First-principles data

CuNbO₄ (space group No. 14) by r²SCAN -> volume 11.1 Å³ per atom
In0.3125Al0.3125Ga0.375As0.3125Sb0.6875/In0.875Al0.125As on InAs(110) by HSE06+SOC -> CBM of In₀.₈₇₅Al₀.₁₂₅As relative to In₀.₃₁₂₅Al₀.₃₁₂₅Ga₀.₃₇₅As₀.₃₁₂₅Sb₀.₆₈₇₅ -0.705 eV, VBM of In₀.₃₁₂₅Al₀.₃₁₂₅Ga₀.₃₇₅As₀.₃₁₂₅Sb₀.₆₈₇₅ relative to In₀.₈₇₅Al₀.₁₂₅As 0.429 eV, calculated Eg(In₀.₃₁₂₅Al₀.₃₁₂₅Ga₀.₃₇₅As₀.₃₁₂₅Sb₀.₆₈₇₅) 0.732 eV, calculated Eg(In₀.₈₇₅Al₀.₁₂₅As) 0.457 eV
ScCo2In (space group Fm-3m) by r²SCAN -> maximum on-site magnetic moment 1.44 Bohr magnetons, spontaneous magnetization 0.00 T, magnitude of the spin polarisation of the Fermi-level density of states 0.00 %, energy by which FM order is favored over the best competing order -138 meV per magnetic atom
Al₀.₃₇Ta₀.₃₅Hf₀.₂₈O₁.₉₉ glass by r2SCAN+rVV10 (remark: a learned potential made the glass; this method failed its lab check; its conductivities tend to be low) -> AF thermal conductivity at 600 K 0.942 W/mK
Cd(H₂PO₂)₂ (space group No. 15) by r2SCAN+rVV10 -> shortest H–P bond length 1.41 angstrom, shortest P–O bond length 1.50 angstrom, shortest Cd–O bond length 2.22 angstrom
MgSnF₄ (space group No. 2), holes by r2SCAN+SOC -> 900 K Seebeck coefficient when doped to 1e+18 carriers per cubic centimeter 733 μV/K, 900 K Seebeck coefficient when doped to 1e+19 carriers per cubic centimeter 534 μV/K, 900 K Seebeck coefficient when doped to 1e+20 carriers per cubic centimeter 336 μV/K, 900 K Seebeck coefficient when doped to 1e+21 carriers per cubic centimeter 143 μV/K
cubic perovskite CsCdBr₃ (space group No. 221) by r2SCAN+rVV10 -> volume 33.2 Å³ per atom [expt.: volume 30.28 Å³/atom (diffraction)]
zinc-blende SiGe (space group No. 216), Sn_Ge-Sn_Ge complex, alloy with ordered site occupancy by HSE (remark: Sn_Ge–Sn_Ge(0) can rearrange into a lower defect; Sn_Ge(0) can rearrange into a lower defect) -> pair binding energy (p-type limit, EF = Ev, positive means attraction) -0.02 eV, pair binding energy (EF = Ev + Eg/2, positive means attraction) -0.02 eV, pair binding energy (n-type limit, EF = Ec, positive means attraction) -0.02 eV, pair binding energy (neutral pair from neutral constituents, positive means attraction) -0.02 eV
Rb₂KAgO₂ (space group No. 58) by r2SCAN+rVV10 shifted to the HSE06 gap -> refractive index n (λ → ∞) 1.84, optical dielectric constant 3.40, refractive index n (λ = 589 nm) 1.91, long-wavelength refractive-index anisotropy 0.036, refractive-index anisotropy at 589 nm 0.038, Abbe coefficient 16
LaInSn₆ (space group No. 123) by r²SCAN -> real part of the dielectric function at 633 nm -21, imaginary relative permittivity (2nk) at 633 nm 27
Cu₂AmO₂(PO₄)₂ (space group No. 12) by r2SCAN shifted to the HSE06 gap -> calculated absorption onset relative to the band gap 0.12 eV, direct absorption onset at α = 10 μm⁻¹ 3.42 eV, α_dir(589 nm) 0.00 per μm, ideal solar cell efficiency for a 0.5 μm thick absorber with direct absorption only 6.4 %
TaNbSn₄ (space group No. 140) by r²SCAN -> electric field gradient (EFG) Vzz at tantalum nuclei -30.6 ×10²¹ V/m², quadrupole asymmetry parameter for tantalum 0.00, absolute value of the nuclear quadrupole coupling constant of tantalum 2345 MHz, frequency of the uppermost Ta NQR line 503 MHz, electric field gradient (EFG) Vzz at niobium nuclei -8.43 ×10²¹ V/m², quadrupole asymmetry parameter for niobium 0.00
MoRu₂Ni (space group No. 123) by GGA-PBEsol -> stiffness matrix element C13 244.8 GPa, stiffness matrix element C33 431.7 GPa, stiffness matrix element C44 195.6 GPa, VRH Poisson's ratio 0.279, speed of sound (longitudinal, polycrystalline) 6.732 km/s, transverse acoustic velocity vT in polycrystalline form 3.725 km/s
MgZnSi₂P₄ (100) (space group No. 82) by r²SCAN -> specific surface energy 1.07 J m-2
Hf2Rh (space group Fd-3m), Ta substituting for Hf (6-fold site), 1 in 16 by MACE-MPA-0 (machine-learned potential) -> energy of substitution 0.51 eV
Ba₂BiAlO₆ (space group No. 225) by HSE06+SOC -> intrinsic carrier density at 900 K 5.2e+16 cm⁻³